Simulation summary

Crystal; Space group; System; Functional; Remark; Result; measured
Pt3Y5 (10-11) surface; P6_3/mcm; outermost layer a half layer of Y, subsurface Pt; r2SCAN; -; surface relaxation Δz of the outer Y atoms (relative to the slab center, outward positive) -0.35 Å; -
dysprosium orthogallate; Pnma; -; r2SCAN+rVV10; -; "wavenumber of the softest optical phonon 89 cm-1; highest zone-centre phonon wavenumber with the longitudinal-optical (LO) correction 681 cm-1; combined spectral width of the hyperbolic regions 287 cm-1; lowest polar transverse optical phonon frequency ω_TO 171 cm-1"; -
Al3InP3Sb; P3m1; -; HSE06; -; V/N 23.8 Å³ per atom; -
IrNa4O5; I4; -; r2SCAN; -; calculated bandgap energy 0.83 eV; -
MoTa2S2Se4; P3m1; -; rev-vdW-DF2; -; ΔH_f -0.83 eV/atom; -
silver(I) oxide; Imma; -; AM05; -; V/N 15.9 Å³ per atom; Ag2O (Pn-3m): volume = 17.50 Å³/atom (diffraction)
tetragonal tin monoxide; -; N hopping between interstitial positions, 1- charge state; HSE06; In r2SCAN a form with the displaced host atom further from the guest, or the host further rearranged, lies up to 0.5 eV below the lowest compact form; (0 0 1) in-plane migration barrier 1.62 eV; -
La3Ir0.625Ta0.375O7; Cmcm; random substitutional alloy; r2SCAN; -; ΔH_f -3.15 eV/atom; -